Computed values

r²SCAN+rVV10 predicts that Ge5As2Te8 in C2/m has a volume of 26.8 Å³ per atom. r2SCAN predicts that intermetallic YMgPd in P-62m has a volume of 21.7 Å³ per atom. r2SCAN predicts that ZnMg3Si2O8 in Cm (under uniaxial strain of +1% in the [001] direction) has a volume of 8.8 Å³ per atom. r2SCAN predicts that Cs2SrTe2O6 in R-3m has a volume of 22.1 Å³ per atom. r²SCAN+D3(BJ) predicts that C4H12Br6O4Ta2 in P-1 has a volume of 14.7 Å³ per atom. When it is measured, the volume is 14.38 Å³/atom (100 K, diffraction). r2SCAN predicts that Cd4Hg2S3Se3 in P3m1 (at 2 gigapascals) has a volume of 26.5 Å³ per atom. r2SCAN gives Sr2Si5N8 in Pmn21 a volume of 12.1 Å³ per atom. r2SCAN gives intermetallic Li2SrBi2 in P4/nmm a volume of 27.1 Å³ per atom. r2SCAN gives PdSe2 in C2/m a volume of 20.5 Å³ per atom. When PdSe2 (Pbca) is measured, the volume is 21.20 Å³/atom (diffraction). MS-B86bl gives intermetallic NbZn2In in P4/mmm a volume of 16.8 Å³ per atom. r²SCAN+rVV10 predicts that Zn3In3GaAs4Te3 in R3 has a volume of 27.2 Å³ per atom. PET-MAD-S 1.6 (machine-learned potential) predicts that CaMg5Se6 in C2/m (at 4 GPa) has a volume of 20.3 Å³ per atom. PBEsol predicts that half-Heusler BiRhTi has a volume of 19.8 Å³ per atom. r²SCAN+U+rVV10 gives C2H7FeO8P in P2_1/c a volume of 8.4 Å³ per atom. Measurements on it find a volume of 8.67 Å³/atom (130 K, diffraction). r2SCAN predicts that defect chalcopyrite CdGa2Te4 in I-4 has a volume of 32.8 Å³ per atom. As measured, it has a volume of 31.32 Å³/atom (diffraction). r2SCAN gives Rb2HfO4H2 in C2/m a volume of 14.4 Å³ per atom. PET-OMat-S (machine-learned potential) gives manganese mercury telluride (Mn3HgTe4) in P1 (under uniaxial strain of +1.5% in the [010] direction) a volume of 33.3 Å³ per atom. r²SCAN+rVV10 gives Sb2B3N3Te3 in P321 a volume of 21.1 Å³ per atom. r2SCAN predicts that intermetallic KNi2In9 in P6/mmm has a volume of 23.9 Å³ per atom. When KNi2In9 (P6/mmm) is measured, the volume is 23.64 Å³/atom (293 K, diffraction). r2SCAN gives beta-AlNi a volume of 11.7 Å³ per atom. Measurements on AlNi (Pm-3m) find a volume of 11.96 Å³/atom (diffraction). SevenNet-0 (machine-learned potential) gives Ba2AlAgO4 in P4/mmm a volume of 16.4 Å³ per atom. r²SCAN+U predicts that a random alloy of BaMoxNb1−xO3 (x = 0.25) in Pm-3m has a volume of 13.9 Å³ per atom. r2SCAN gives MgRh2RuO6 in R3 a volume of 10.5 Å³ per atom. r2SCAN gives Rh2MoO6 in P-31m a volume of 10.4 Å³ per atom. Experiment gives Rh2MoO6 (P42/mnm) a volume of 10.68 Å³/atom (diffraction). r2SCAN predicts that ZnCN2 in I-4m2 has a volume of 13.0 Å³ per atom. In experiments on ZnCN2 (I-42d), the volume is 13.16 Å³/atom (293 K, diffraction). r2SCAN predicts that Li2RhF6 in P42/mnm has a volume of 10.7 Å³ per atom. As measured, Li2RhF6 (P42/mnm) has a volume of 10.83 Å³/atom (diffraction). r2SCAN gives Sn2Cd2S3Se in P4/mmm a volume of 23.0 Å³ per atom. MS-PBEl predicts that intermetallic La2Pd4GaAl3 in P-4m2 (under uniaxial strain of -3.6% in the [001] direction) has a volume of 19.5 Å³ per atom. HSE06 predicts that gallium aluminum phosphide (Ga5Al3P8) in Amm2 (under uniaxial strain of -3% in the [001] direction) has a volume of 20.2 Å³ per atom. revPBE predicts that RbCuZrSe3 in Cmcm has a volume of 27.3 Å³ per atom. r²SCAN+SOC predicts that rubidium silver aluminum fluoride (RbAgAlF6) in C2 has a volume of 17.0 Å³ per atom. MACE-MPA-0 (machine-learned potential) predicts that FeCo2Pt2Pd3 in P4/nmm (2 + 2 superlattice) has a volume of 14.1 Å³ per atom.